Computed values

Crystal  Space group  System  Functional  Remark  Result  expt.
BiMgTeO6  P-31c, no. 163  electrons  HSE06 + spin-orbit coupling  -  thermoelectric power at 900 K and a carrier density of 1e+18 cm⁻³ 9 uV/K; thermoelectric power at 900 K and a carrier density of 1e+19 cm⁻³ 9 uV/K; thermoelectric power at 900 K and a carrier density of 1e+20 cm⁻³ 9 uV/K; thermoelectric power at 900 K and a carrier density of 1e+21 cm⁻³ 4 uV/K  -
ordered In0.5Al0.5Bi  I-42d, no. 122  -  r2SCAN+rVV10  -  modulus of elasticity in shear 20.9 GPa; E 53.8 GPa; lateral contraction ratio ν 0.29; D_calc 6.70 g cm⁻³; bulk modulus −V(∂P/∂V) 41.9 GPa; elastic anisotropy index Aᵁ 0.60  -
indium monosulfide  Fm-3m, no. 225  -  r2SCAN+D3(BJ)  -  average volume per atom 22.0 Å³ per atom  InS (Pnnm): volume = 23.29 Å³/atom (diffraction)
CaIn2O4  Cmcm  neutral O vacancy (next to 2 Ca and 3 In), 28-atom cell, from the pure elements  DFT-HSE06  doubtful: it includes the strain energy of another functional's geometry  defect formation enthalpy ΔHf 4.60 eV  -
Ta3Be2B4  C2/m  -  DFT-r2SCAN  -  worst-axis ρ0λ 14.2 ×10⁻¹⁶ Ω m²  -
ZrPd6Pt5  Immm, no. 71  -  DFT-r2SCAN  -  optical reflectivity R at 450 nm 60 %; optical reflectivity R at 550 nm 66 %; optical reflectivity R at 633 nm 68 %; optical reflectivity R at 650 nm 68 %  -
TiNb3Se6  P6322, no. 182  -  DFT-r2SCAN  -  magnetization 0.056 T; spin polarisation at the Fermi level 76 %  -
PuO(OH)  P21/m, no. 11  -  r2SCAN+U  -  hull distance 66 meV per atom; D_calc 9.17 g cm⁻³  -
Nd4O4Se3  Amm2, no. 38  at T = 600 K  DFT-r2SCAN  -  median mean free path (MFP) of heat-conducting phonons 9.3 nm; median group speed of heat-conducting phonon modes 2.3 km/s; median phonon lifetime (heat-carrying modes) 4.6 ps  -
ZrNbNi12Sb2  I4/mmm, no. 139  -  vdW-DF-cx  doubtful: it includes the strain energy of another functional's geometry  ΔEf -0.23 eV per atom  -
VIn2AlO6  R3, no. 146  neutral In-site vacancy (site 2 of 2), 40 atoms per supercell, pure elements as reference  DFT-HSE06  -  defect formation enthalpy ΔHf 2.93 eV  -
WMnPd6  P4/mmm, no. 123  -  DFT-r2SCAN  -  11 component of the elastic stiffness tensor in Voigt notation 284 GPa; 12 component of the elastic stiffness tensor in Voigt notation 155 GPa; 13 component of the elastic stiffness tensor in Voigt notation 150 GPa; 33 component of the elastic stiffness tensor in Voigt notation 268 GPa; 44 component of the elastic stiffness tensor in Voigt notation 111 GPa; 66 component of the elastic stiffness tensor in Voigt notation 119 GPa  -
K2ZnF4  I4/mmm  holes  HSE06 + spin-orbit coupling  -  thermoelectric power at 600 K and a carrier density of 1e+18 cm⁻³ 702 uV/K; thermoelectric power at 600 K and a carrier density of 1e+19 cm⁻³ 504 uV/K; thermoelectric power at 600 K and a carrier density of 1e+20 cm⁻³ 311 uV/K; thermoelectric power at 600 K and a carrier density of 1e+21 cm⁻³ 162 uV/K  -
YZr3Ru4  R-3m, no. 166  -  DFT-r2SCAN  -  main component Vzz of the EFG tensor at Y 0.44 ×10²¹ V/m²; asymmetry parameter of the electric field gradient at Y 0.00  -
BiAlS3  P21/c  -  r2SCAN + spin-orbit coupling  -  r2SCAN band gap with spin-orbit coupling 1.91 eV  -
Ba2Mg5Ag4  Fmmm, no. 69  -  DFT-r2SCAN  -  optical reflectivity R at 450 nm 65 %; optical reflectivity R at 550 nm 69 %; optical reflectivity R at 633 nm 71 %; optical reflectivity R at 650 nm 71 %  -
BaAg2SiSe2S2  C2, no. 5  -  r2SCAN and r2SCAN+rVV10  -  electronic part of the relative permittivity (εel) 6.18; ionic contribution to the dielectric constant 5.08; RI 2.49; optical birefringence 0.202; normal-incidence reflectance below the band gap 0.182; electronic polarisability 29.2 Å³ per formula unit  -
La2Ni4InP3  P-4m2  -  DFT-r2SCAN  -  n(In 5s) per atom summed over filled states 1.2; occupied In 5s band center relative to the Fermi level -6.10 eV; n(In 5p) per atom summed over filled states 2.1; n(P 3p) per atom summed over filled states 3.8; occupied P 3p band center relative to the Fermi level -4.15 eV  -
MgPt4Ge2  P42/mnm, no. 136  -  DFT-r2SCAN  -  magnitude of CQ(Ge) 33.0 MHz; maximum germanium nuclear quadrupole resonance (NQR) frequency 5.33 MHz  -
Rb2PrSmSe4  P2/m, no. 10  -  DFT-HSE06  4f levels left out  calculated minimum direct band gap 2.64 eV  -
ScIrTiSi2  C2/m, no. 12  -  PET-OMat-S (machine-learned potential)  without LO-TO splitting  ω_max(Γ) 435 cm⁻¹  -
AuBiOSe  P4/nmm  -  r2SCAN+rVV10  doubtful: it includes the strain energy of another functional's geometry  ΔEf -0.62 eV per atom  -
YTiIr  P4/nmm, no. 129  -  DFT-r2SCAN  -  real relative permittivity (n² − k²) at 633 nm -2.4; absorptive part ε2 of the complex permittivity for 633 nm light 16  -
KBaVS4  Pnma, no. 62  (210) slab  r2SCAN+rVV10  -  specific surface energy 0.40 J/m²  -